Calculated properties

crystal, space group, case, functional, remark, calculated energy band gap [eV], experiment
In3TeCl7, "Cm, no. 8", -, HSE06, -, 3.05, -
In2PAs, "P3m1, no. 156", -, GAM, doubtful: the gap is so narrow that the bands may be crossed or inverted, 0.03, -
zinc-blende AlP, "F-43m, no. 216", -, HSEsol, -, 2.17, "band gap = 2.42 eV (zincblende, 300 K, indirect)"
PbNaKS2, "C2/m, no. 12", -, HSE06, -, 2.33, -
AlLaTe2, "Pm, no. 6", -, r2SCAN+SOC, -, 0.48, -
CdMg2O3, "Cc, no. 9", -, HSE06, -, 3.21, -
Sn2Pb3MgS6, "P3m1, no. 156", -0.5% biaxial strain in the (0001) plane, PBE0, -, 0.78, -
Na2Ga2O2SSe, Pm, -, TASK, -, 4.28, -
ZnSe2O5, "C2/c, no. 15", -, HSE06, -, 4.48, -
Cs3NdMo3O12, Pnma, -, HSE06, 4f levels left out, 5.27, -
tetragonal antiperovskite Li2OHCl, -, -, r2SCAN+rVV10, -, 6.03, -
PtMgK4S4, "Pccm, no. 49", -, HSE06, -, 2.22, -
Zn4CdS5, "R3m, no. 160", -, TPSSh, -, 2.49, "Zn4CdS5 (alloy, F-43m): band gap = 3.25 eV (film, 190 nm, optical absorption)"
B19 IrW, -, +0.8% biaxial strain in the (001) plane, HSE06, -, 0.00, -
MnBiLi3O6, "C2, no. 5", -, HSE06, -, 3.58, -
MnSe, "R-3m, no. 166", -, HSE06, -, 2.14, "MnSe (NaCl type, Fm-3m): band gap = 2.5 eV"
Al8Bi8SrBa15O48, "F-43m, no. 216", -, HSE06, -, 1.23, -
V3KO7, "C2/m, no. 12", -, HSE06, -, 1.86, -
In2MgS4, "P-42m, no. 111", -, GW (G₀W₀@PBE), -, 2.94, -
Be4HgTeSe3, "R3m, no. 160", -, r²SCAN, -, 0.20, -
cubic SnCsCl3, -, -, HSE06, -, 1.43, "band gap = 2.83 eV (cubic perovskite, powder, 300 K, UV-visible diffuse reflectance)"
NbCuO3, "C2/m, no. 12", +0.5% uniaxial strain along [001], HSE06, -, 2.24, unstrained NbCuO3 (C2/m): band gap = 2.0 eV (approximate value)
Rb2O2, "Immm, no. 71", -, an optimally tuned hybrid with spin-orbit coupling, -, 5.38, -
PtRh2Hf3, "P4/mmm, no. 123", -, SCAN, -, 0.00, -
AlCuOSe, "P4/nmm, no. 129", -, HSE06, -, 0.00, -
Bi2SnSe2Te2, "R3m, no. 160", +0.8% biaxial strain in the (0001) plane, vdW-DF-cx, -, 0.00, -
InZnRh4Sc2, "R-3m, no. 166", -, HSEsol, -, 0.00, -
Cu3Ca2Ra2Tl2O10, "Imm2, no. 44", -, r²SCAN, -, 0.00, -
B1 CaS, -, -, r²SCAN, -, 2.80, band gap = 4.4 eV (indirect)
SnMgO3, "Cmcm, no. 63", -, HSE06, -, 3.85, "SnMgO3 (phase not stated): optical gap = 3.38 eV (film, direct allowed, spray-deposited from 1:1 Mg:Sn solution, annealed at 500 C, Tauc plot)"
HfLiCsSe3, "Cmcm, no. 63", -, r2SCAN+rVV10, -, 1.43, -
Nb4MgS8, "P6_3/mmc, no. 194", -, HSE06, -, 0.00, -